First-principles data

According to r2SCAN+rVV10, amorphous Zr56Hf23La13Si8 oxide (remark: a learned potential made the glass; this method failed its lab check; its conductivities tend to be low) has a κAF at 600 K of 0.989 W/mK. At the DFT-LDA level, a 2D form of PtTeSe4 (C2/m, #12) (layer count 2) shows a cleavage energy Ecl of 0.46 J/m². At the r2SCAN meta-GGA level, LiBe2BO4 (Pmn21) shows a bulk modulus of 199 GPa. According to DFT (PBEsol), TaNb2Au3 (P4/mmm, #123) has a softest optical mode frequency at q = 0 (negative if unstable) of 66.78 cm^-1, a 300 K lattice-scattering resistivity in the basal plane of 11.90 μΩ-cm, a ρph(300 K) along c of 25.72 μΩ-cm, an electron-phonon coupling constant λ of 0.589 and an electron MFP at room temperature of 5.899 nm. At the r2SCAN+rVV10 level, the Pnma LaYO3(001)/F-43m GaSb(110) interface shows an interface separation energy of 1.38 J/m², a minimum atom–atom distance between film and substrate of 1.92 angstrom and an interface dipole (ID) of -1.84 eV. At the r2SCAN meta-GGA level, LaMg8Ir4 (I4/mmm, #139) shows an unscreened Drude plasma energy of 3.98 eV, a lowest unscreened intraband plasma energy over electric-field directions of 3.10 eV, an energy of the lowest plasmon mode of 11.65 eV, a localized surface plasmon resonance quality factor −ε1/ε2 at 633 nm of 0.07, an αs (opaque sample) of 41 % and a visible light transmittance of a 10 nm film of 33 %. According to HSE06 hybrid DFT, RbKMgH4 (I4mm) has a calculated smallest direct gap of 4.717 eV. According to r2SCAN meta-GGA, La7Zn3N2 (Cmmm, #65) has a per-atom electron population of the occupied La(5d) states of 2.2, a mean energy of the filled lanthanum 5d states measured from the Fermi level of -1.47 eV, a per-atom electron population of the occupied La(4f) states of 0.2, a mean energy of the filled lanthanum 4f states measured from the Fermi level of -1.70 eV, a per-atom electron population of the occupied Zn(3d) states of 10 and a mean energy of the filled zinc 3d states measured from the Fermi level of -6.75 eV. At the r2SCAN meta-GGA level, Pb3ZrTi2O9 (Cm, #8) shows a C11 of 119 GPa, a C12 of 66.4 GPa, a C13 of 65.4 GPa, a C22 of 250 GPa, a C23 of 77.7 GPa and a C33 of 229 GPa. At the r2SCAN meta-GGA level, CdVSbO6 (P-31c) shows an electron eff. mass (ab plane) of 0.88 m₀. According to r2SCAN+rVV10, bilayer Nb2CuSe4 has a normal stiffness Kn of 73.4 GPa/nm, a shear stiffness of 10.6 GPa/nm and an interlayer gap measured between outermost atom centers of 3.15 angstrom. According to r2SCAN meta-GGA, MnPd3Zn (Cmcm) has an intraband plasma frequency of 4.35 eV, a Fermi velocity vF (rms) of 6.35 ×10⁵ m/s, a figure of merit ρ0λ of 17.7 ×10⁻¹⁶ Ω m², a lowest free-carrier plasma energy of 4.10 eV, a ħω_p (max) of 4.76 eV and a resistivity scaling figure of merit ρλ for the best axis of 15.4 ×10⁻¹⁶ Ω m². According to r2SCAN+U shifted to the HSE06 gap, CsBa2Mn2F11 (I4/mmm, #139) has an ordinary refractive index at 589 nm of 1.54 and a n (E ∥ c, λ = 589 nm) of 1.49. At the r2SCAN+rVV10 level, KCu2VBr8 (P-1) shows a m*_DOS (electrons) of 4.8 m₀, an effective density of states at the conduction band edge at room temperature of 2.7e+20 cm^-3, an E(next same-spin CB) − E(lowest CB) of 0.01 eV, a mh* of 7.5 m₀, a density of states effective mass of holes of 5.4 m₀ and an effective valence band density of states (300 K) of 3.2e+20 cm^-3. At the r2SCAN meta-GGA level, alpha-Zr2N2S shows an energy above the convex hull of 11 meV per atom, a cohesive energy per atom of 6.75 eV/atom and a density of 5.52 g/cm³. At the HSE12 level, SrPd7 (Fm-3m, #225) shows a calculated Eg of 0.00 eV. At the r2SCAN meta-GGA level, Ca3Rh2As4 (C2/m, #12) shows a reflectance at 450 nm of 46 %, a reflectance at 550 nm of 50 %, a reflectance at 633 nm of 51 % and a reflectance at 650 nm of 51 %. At the r2SCAN+rVV10 level, HgScInSnS6 (P2/c, #13) shows a density of 4.78 g/cm³, an energy above the lowest-energy combination of other phases of 39 meV per atom and a cohesive energy per atom of 3.88 eV/atom. According to r2SCANh, CrNbO4 (Pbcn) has a magnetic moment of 0.00 μB per atom. At the r2SCAN+rVV10 level, Ba2InTe4 (P-1, #2) shows a calculated Eg of 0.76 eV. At the r2SCAN meta-GGA level, La2NiGa12 (P4/nbm, #125) shows a mean imaginary dielectric constant ε₂ due to interband transitions at wavelengths of 800 to 2500 nm of 46. According to r2SCAN meta-GGA, ThRu4B4 (I4_1/acd, #142) has an average Bader volume of Th of 18.2 Å^3, an average Bader volume of Ru of 14.4 Å^3 and an average Bader volume of B of 7.9 Å^3. According to r2SCAN meta-GGA, LaZnAl11O19 (P6_3mc, #186) has a La-site Vzz of -11.2 ×10²¹ V/m², a (Vxx − Vyy)/Vzz at the La site of 0.00, an unsigned quadrupole coupling constant (QCC) of La of 55.7 MHz, a highest-frequency La NQR line of 11.9 MHz, a Zn-site Vzz of 1.23 ×10²¹ V/m² and a (Vxx − Vyy)/Vzz at the Zn site of 0.00. According to r2SCAN+rVV10 with HSE06 band edges, Br on the Se site (Br_Se) in GaSe2 (P1, #1) (Wyckoff position 1a at (0.5, 0.89, 0.24), chemical potentials most favourable to the defect) has a formation energy for EF in the middle of the band gap of 1.41 eV. At the r2SCAN meta-GGA level, Tl4As2O7 (P-3m1, #164) shows a splitting of the top two valence bands of 0.21 eV. According to DFT (PBEsol), Ca2TeCl2 (P-3m1, #164) (remark: doubtful) has a hole effective mass (harmonic mean over directions) of 0.584 m₀. According to HSE06 hybrid DFT, CaLaCoNbO6 (Pc) has a site magnetic moment (max.) of 2.63 Bohr magnetons, a saturation magnetization of 0.00 T and a lowest energy among non-FM spin configurations, referenced to FM of -5 meV per magnetic atom. At the r2SCAN+rVV10 level, Pnma YScO3(001) on Pm-3m FeCo(110) (remark: this method missed its lab check) shows a zero-frequency relative permittivity of the film in the normal direction of 24.0. According to r2SCAN meta-GGA, YMnGa6 (P4/mmm, #123) has a density of states at the Fermi energy of 0.21 per eV per atom. According to DFT-LDA, magnesia (Fm-3m, #225) (+2% [001] uniaxial strain) has an average volume per atom of 9.1 Å3/atom. Measurements on unstrained MgO (Fm-3m) find a volume of 9.35 Å³/atom (300 K, diffraction). According to r2SCAN+rVV10, C15H16ClCuN3O2 (P-1) has a distance between the nearest copper and chlorine atoms of 2.23 angstrom. At the HSE06 + SOC level, electrons in Sr3P4 (Fdd2) shows a Seebeck coefficient α for a doping density of 1e+18/cm³ at room temperature of -539 μV/K, a Seebeck coefficient α for a doping density of 1e+19/cm³ at room temperature of -345 μV/K, a Seebeck coefficient α for a doping density of 1e+20/cm³ at room temperature of -176 μV/K and a Seebeck coefficient α for a doping density of 1e+21/cm³ at room temperature of -44 μV/K.